- GeSi3 (P-6m2), on the lattice of SnSi3: r2SCAN theoretical bandgap energy 0.70 eV
- SrLaAuTe3 (Pnma): HSE06 theoretical bandgap energy 1.41 eV
- Na3Pu3SbSe8 (R-3m): HSE06 theoretical bandgap energy 0.00 eV
- ZrRh4Ga3 (R-3m), +2% biaxial strain in the (0001) plane: PBEsol theoretical bandgap energy 0.00 eV
- A15 V3Pd (Pm-3n), +1.12% shear strain between [001] and [110]: PBEsol theoretical bandgap energy 0.00 eV [observed: unstrained V3Pd (A15, Pm-3n): band gap = 0 eV (a metal, no gap)]
- GaN3Sc2 (P-3m1), (0001) in-plane biaxial strain of +1%: HSE06 theoretical bandgap energy 1.85 eV
- SrBi2O4 (R-3m): HSE06 theoretical bandgap energy 3.19 eV
- Ba2O6TlV (Fm-3m): SCAN theoretical bandgap energy 1.64 eV
- OTiY3 (Pm-3m): OFR2 theoretical bandgap energy 0.00 eV
- As4La2NiRh3 (P-4m2): r2SCAN theoretical bandgap energy 0.00 eV
- C5H5BrCuIN2 (P2_1/c): HSE06 theoretical bandgap energy 2.86 eV
- K3Se8Y3Zr (R-3m): HSE06 theoretical bandgap energy 2.23 eV
- Al3NAs2 (P3m1): HSE06 theoretical bandgap energy 0.00 eV
- SbSe2 (Pa-3): TASK theoretical bandgap energy 0.00 eV
- CaLaYZn (I4/mmm): PBEsol theoretical bandgap energy 0.00 eV
- CdCl6Mn (R-3m): HSE06 theoretical bandgap energy 2.18 eV
- BeCN2 (I-42d): PBE0 theoretical bandgap energy 6.62 eV
- BiInS2 (C2/m), at a pressure of 2 GPa: optB88-vdW theoretical bandgap energy 0.00 eV
- F5MoSn (C2/c): r2SCAN+U theoretical bandgap energy 3.72 eV
- triclinic MoO4Zn: LDA theoretical bandgap energy 3.34 eV [observed: optical gap = 3.96 eV (roughly, as the cut-off of a 2 mm thickness, at an unstated temperature, by optical transmission, on a single crystal)]
- C32H22F10N2O6 (P-1): r2SCAN+rVV10 theoretical bandgap energy 2.80 eV
- HfO3Sn (R3m), starting from the R3m structure: RS-DDH theoretical bandgap energy 4.07 eV
- Ba3Co10O17 (R-3m): HSE06 theoretical bandgap energy 0.00 eV
- AuSc5Se4 (I4/m): r2SCAN theoretical bandgap energy 0.00 eV
- BiInZn (Cm): r2SCAN (remark: doubtful: it relaxed to a cell whose proportions differ from the given one's by over 8%) theoretical bandgap energy 0.00 eV
- Cl8H2KP (P-1): HSE06 theoretical bandgap energy 3.34 eV
- C6H2NF5 (Cc): HSE06 theoretical bandgap energy 3.85 eV
- KBaP (F-43m): LDA theoretical bandgap energy 0.94 eV
- La3NRu (Pnma): r2SCAN theoretical bandgap energy 0.00 eV
- SeTa3 (Pm-3n): HSE03 theoretical bandgap energy 0.00 eV
- Mn(VO)2(PO4)2·4H2O (I4/m): HSE06 theoretical bandgap energy 3.78 eV
- HgMgTe3Zn (Imm2), shear strain of +1.8% between the [010] and [001] directions: HSE06 theoretical bandgap energy 1.48 eV